HSEsol predicts that Fe4O5 [Cmcm] has an isotropic shear modulus of 89.4 GPa, an isotropic Young's modulus of 235 GPa, an isotropic Poisson's ratio of 0.314, an elastic constant C11 of 377 GPa, an elastic constant C12 of 138 GPa and an elastic constant C13 of 130 GPa.

As measured, EuS (Fm-3m) has a C11 of 131 GPa (cubic, 77 K) and a C12 of 11 GPa (ultrasonic velocity). r²SCAN+D4 predicts that rock-salt EuS [Fm-3m] has an isotropic shear modulus of 42.1 GPa, an isotropic Young's modulus of 101 GPa, an isotropic Poisson's ratio of 0.198, an elastic constant C11 of 147 GPa, an elastic constant C12 of 10.1 GPa and an elastic constant C13 of 10.1 GPa.

Experiment gives MoSi2 (I4/mmm) a shear modulus of 162.9 GPa (tetragonal, 298 K, about 95% dense, 5.966 g/cc), a Young's modulus of 407 GPa (ceramic, sintered), a Poisson's ratio of 0.167 (tetragonal, sample density 6.041 g/cm3, about 97% dense), a C11 of 410 GPa (C11b, single crystal, 0 K values), a C12 of 104.2 GPa and a C13 of 83.8 GPa. revTPSS gives alpha-molybdenum disilicide an isotropic shear modulus of 195 GPa, an isotropic Young's modulus of 454 GPa, an isotropic Poisson's ratio of 0.164, an elastic constant C11 of 421 GPa, an elastic constant C12 of 130 GPa and an elastic constant C13 of 98.0 GPa.

DFT-r2SCAN predicts that monoclinic zinc tungstate has an isotropic shear modulus of 55.3 GPa, an isotropic Young's modulus of 149 GPa, an isotropic Poisson's ratio of 0.346, an elastic constant C11 of 243 GPa, an elastic constant C12 of 111 GPa and an elastic constant C13 of 125 GPa.

In the lab, Nb4AlC3 (P63/mmc) shows a shear modulus of 127 GPa, a Young's modulus of 306 GPa (413 MAX phase) and a Poisson's ratio of 0.2 (413 MAX phase). HSEsol gives Nb4AlC3 [P63/mmc] an isotropic shear modulus of 169 GPa, an isotropic Young's modulus of 413 GPa, an isotropic Poisson's ratio of 0.220, an elastic constant C11 of 487 GPa, an elastic constant C12 of 140 GPa and an elastic constant C13 of 148 GPa.

BEEF-vdW gives CaIrO3 [Cmcm] an isotropic shear modulus of 70.4 GPa, an isotropic Young's modulus of 182 GPa, an isotropic Poisson's ratio of 0.296, an elastic constant C11 of 352 GPa, an elastic constant C12 of 80.2 GPa and an elastic constant C13 of 57.3 GPa.

When CoPt3 (Pm-3m) is measured, the C11 is 297 GPa (L12 ordered (Cu3Au type), single crystal, 300 K, inelastic neutron scattering). PBE0 predicts that CoPt3 [Pm-3m] has an isotropic shear modulus of 82.2 GPa, an isotropic Young's modulus of 220 GPa, an isotropic Poisson's ratio of 0.337, an elastic constant C11 of 282 GPa, an elastic constant C12 of 196 GPa and an elastic constant C13 of 196 GPa.

Experimentally, Be2B (Fm-3m) has a shear modulus of 130 GPa (ceramic, contains BeO and BeB2 impurities, some porosity). r²SCAN+D4 gives antifluorite diberyllium boride an isotropic shear modulus of 121 GPa, an isotropic Young's modulus of 287 GPa, an isotropic Poisson's ratio of 0.182, an elastic constant C11 of 274 GPa, an elastic constant C12 of 87.9 GPa and an elastic constant C13 of 87.9 GPa.

r²SCAN0 predicts that CaTiSiO5 (calcium titanium silicate) [C2/c] has an isotropic shear modulus of 81.4 GPa, an isotropic Young's modulus of 206 GPa, an isotropic Poisson's ratio of 0.265, an elastic constant C11 of 221 GPa, an elastic constant C12 of 85.3 GPa and an elastic constant C13 of 70.1 GPa.

As measured, NbO2 (I41/a) has a shear modulus of 97.7 GPa (tetragonal, 298 K, Hill average from single-crystal constants, ultrasonic pulse), a Poisson's ratio of 0.319 (tetragonal, 296 K, Hill average from single-crystal constants, ultrasonic pulse), a C11 of 433 GPa (295 K, ultrasonic velocities), a C12 of 93 GPa (295 K, ultrasonic velocities) and a C13 of 171 GPa (single crystal, 293 K). BEEF-vdW predicts that body-centered tetragonal niobium dioxide [I41/a] has an isotropic shear modulus of 81.1 GPa, an isotropic Young's modulus of 214 GPa, an isotropic Poisson's ratio of 0.322, an elastic constant C11 of 323 GPa, an elastic constant C12 of 124 GPa and an elastic constant C13 of 145 GPa.

AM05 gives Mn3O4 [I41/amd] an isotropic shear modulus of 41.7 GPa, an isotropic Young's modulus of 113 GPa, an isotropic Poisson's ratio of 0.350, an elastic constant C11 of 238 GPa, an elastic constant C12 of 95.4 GPa and an elastic constant C13 of 92.6 GPa.

DFT (LDA) predicts that K2Mg(CO3)2 (potassium magnesium carbonate) [R-3m] has an isotropic shear modulus of 27.5 GPa, an isotropic Young's modulus of 73.4 GPa, an isotropic Poisson's ratio of 0.335, an elastic constant C11 of 201 GPa, an elastic constant C12 of 64.2 GPa and an elastic constant C13 of 39.8 GPa.

Measurements on KBr (Fm-3m) find a shear modulus of 7.94 GPa (rock salt, 293 K, Hill average of single-crystal constants, resonance), a Young's modulus of 26.9 GPa (cubic, single crystal), a Poisson's ratio of 0.276 (rock salt, single crystal, 300 K, Hill average of single-crystal constants, ultrasonic pulse), a C11 of 34.5 GPa (293 K) and a C12 of 5.8 GPa (NaCl type, single crystal, 298 K, adiabatic). revPBE gives rock-salt KBr [Fm-3m] an isotropic shear modulus of 6.41 GPa, an isotropic Young's modulus of 16.0 GPa, an isotropic Poisson's ratio of 0.248, an elastic constant C11 of 22.1 GPa, an elastic constant C12 of 4.8 GPa and an elastic constant C13 of 4.8 GPa.

HSE06+D3 predicts that pyrite-type manganese disulfide (remark: D3 may have made this false) has an isotropic shear modulus of 41.1 GPa, an isotropic Young's modulus of 104 GPa, an isotropic Poisson's ratio of 0.264, an elastic constant C11 of 138 GPa, an elastic constant C12 of 41.4 GPa and an elastic constant C13 of 41.4 GPa.

DFT-PBEsol predicts that GdVO4 [I41/amd] has an isotropic shear modulus of 46.7 GPa, an isotropic Young's modulus of 125 GPa, an isotropic Poisson's ratio of 0.341, an elastic constant C11 of 234 GPa, an elastic constant C12 of 46.6 GPa and an elastic constant C13 of 84.2 GPa.

Measurements on CdSnAs2 (I-42d) find a Young's modulus of 75 GPa. PBE+D3 predicts that chalcopyrite CdSnAs2 [I-42d] has an isotropic shear modulus of 22.8 GPa, an isotropic Young's modulus of 59.9 GPa, an isotropic Poisson's ratio of 0.312, an elastic constant C11 of 72.6 GPa, an elastic constant C12 of 43.5 GPa and an elastic constant C13 of 43.6 GPa.

Experiment gives KNiF3 (Pm-3m) a shear modulus of 45.6 GPa (perovskite, 298 K, Hill average of measured single-crystal constants, ultrasonic pulse) and a Poisson's ratio of 0.273 (perovskite, 298 K, Hill average of measured single-crystal constants, ultrasonic pulse). vdW-DF-cx predicts that perovskite potassium nickel trifluoride has an isotropic shear modulus of 43.3 GPa, an isotropic Young's modulus of 111 GPa, an isotropic Poisson's ratio of 0.276, an elastic constant C11 of 159 GPa, an elastic constant C12 of 44.0 GPa and an elastic constant C13 of 44.0 GPa.

DFT-r2SCAN gives K2Cd(CN)4 (potassium tetracyanocadmate) [Fd-3m] an isotropic shear modulus of 2.94 GPa, an isotropic Young's modulus of 8.33 GPa, an isotropic Poisson's ratio of 0.417, an elastic constant C11 of 21.9 GPa, an elastic constant C12 of 14.3 GPa and an elastic constant C13 of 14.3 GPa.

In the lab, CdF2 (Fm-3m) shows a shear modulus of 33.01 GPa (fluorite, 295 K, Hill average of single-crystal constants, ultrasonic pulse), a Poisson's ratio of 0.358 (fluorite, 295 K, Hill average of single-crystal constants, ultrasonic pulse), a C11 of 184 GPa (cubic) and a C12 of 66.74 GPa. RPBE gives fluorite cadmium fluoride an isotropic shear modulus of 20.9 GPa, an isotropic Young's modulus of 57.6 GPa, an isotropic Poisson's ratio of 0.378, an elastic constant C11 of 146 GPa, an elastic constant C12 of 45.2 GPa and an elastic constant C13 of 45.2 GPa.

When AgGaS2 (I-42d) is measured, the shear modulus is 19 GPa, the Young's modulus is 52 GPa, the Poisson's ratio is 0.37, the C11 is 87.9 GPa (tetragonal, single crystal, 298 K), the C12 is 58.4 GPa (chalcopyrite, Brillouin scattering) and the C13 is 59.2 GPa (chalcopyrite, Brillouin scattering). LAK gives chalcopyrite silver gallium sulfide [I-42d] an isotropic shear modulus of 23.1 GPa, an isotropic Young's modulus of 61.7 GPa, an isotropic Poisson's ratio of 0.339, an elastic constant C11 of 89.6 GPa, an elastic constant C12 of 52.3 GPa and an elastic constant C13 of 54.8 GPa.

Experiment gives YbAgGe (P-62m) a C11 of 61.8 GPa (hexagonal, single crystal, 4.2 K, zero field, ultrasonic phase comparison). OFR2 gives YbAgGe [P-62m] an isotropic shear modulus of 37.3 GPa, an isotropic Young's modulus of 97.1 GPa, an isotropic Poisson's ratio of 0.301, an elastic constant C11 of 120 GPa, an elastic constant C12 of 53.1 GPa and an elastic constant C13 of 68.1 GPa.

Experimentally, NdPO4 (P21/c) has a shear modulus of 63 GPa (polycrystal) and a Young's modulus of 164 GPa (polycrystal). optB86b-vdW predicts that NdPO4 (neodymium phosphate) [P21/c] has an isotropic shear modulus of 60.9 GPa, an isotropic Young's modulus of 157 GPa, an isotropic Poisson's ratio of 0.288, an elastic constant C11 of 265 GPa, an elastic constant C12 of 69.6 GPa and an elastic constant C13 of 72.6 GPa.

When CsI (Pm-3m) is measured, the shear modulus is 7.2 GPa, the Young's modulus is 18 GPa, the Poisson's ratio is 0.256 (CsCl type, 300 K, Hill average of measured single-crystal constants, ultrasonic pulse), the C11 is 27.4 GPa (at 4.2 K, on a single crystal) and the C12 is 6.7 GPa (CsCl type, single crystal, 298 K). vdW-DF-cx gives CsCl-type cesium iodide [Pm-3m] an isotropic shear modulus of 8.83 GPa, an isotropic Young's modulus of 21.5 GPa, an isotropic Poisson's ratio of 0.219, an elastic constant C11 of 25.1 GPa, an elastic constant C12 of 6.6 GPa and an elastic constant C13 of 6.6 GPa.

In the lab, RbCaF3 (Pm-3m) shows a shear modulus of 27.28 GPa (cubic perovskite, 298 K, Hill average of measured single-crystal elastic constants, ultrasonic pulse) and a Poisson's ratio of 0.27 (cubic perovskite, 298 K, Hill average of measured single-crystal elastic constants, ultrasonic pulse). revPBE+D3 gives RbCaF3 [Pm-3m] an isotropic shear modulus of 26.3 GPa, an isotropic Young's modulus of 66.2 GPa, an isotropic Poisson's ratio of 0.257, an elastic constant C11 of 98.0 GPa, an elastic constant C12 of 19.3 GPa and an elastic constant C13 of 19.3 GPa.

revPBE predicts that GdFeO3-type YTiO3 has an isotropic shear modulus of 74.0 GPa, an isotropic Young's modulus of 194 GPa, an isotropic Poisson's ratio of 0.312, an elastic constant C11 of 293 GPa, an elastic constant C12 of 131 GPa and an elastic constant C13 of 140 GPa.